monoclinic Tl2CoCl4 in #11; r2SCAN+U+rVV10; cell volume per atom: 27.8 Å³ per atom
Ti2Pt2In in P4/mbm; PET-OMat-S (machine-learned potential); cell volume per atom: 17.4 Å³ per atom
orthorhombic RbLaF4 in #62; r2SCAN meta-GGA; cell volume per atom: 16.8 Å³ per atom [expt.: volume = 16.84 Å³/atom (295 K, diffraction)]
cubic SnZn3Te4 in #215; PET-OMat-S (machine-learned potential); cell volume per atom: 33.7 Å³ per atom
cubic Gd3Ru4Ge13 in #223; r2SCAN meta-GGA; cell volume per atom: 18.4 Å³ per atom
C4H12AlN in P21/c; r2SCAN+rVV10; cell volume per atom: 8.8 Å³ per atom [expt.: volume = 9.71 Å³/atom (293 K, diffraction)]
tetragonal manganese distannide in #140; r2SCAN meta-GGA; cell volume per atom: 21.2 Å³ per atom [expt.: volume = 19.94 Å³/atom (157 K, diffraction)]
rhodochrosite (manganese carbonate); optB88-vdW; cell volume per atom: 10.2 Å³ per atom [expt.: volume = 10.32 Å³/atom (diffraction)]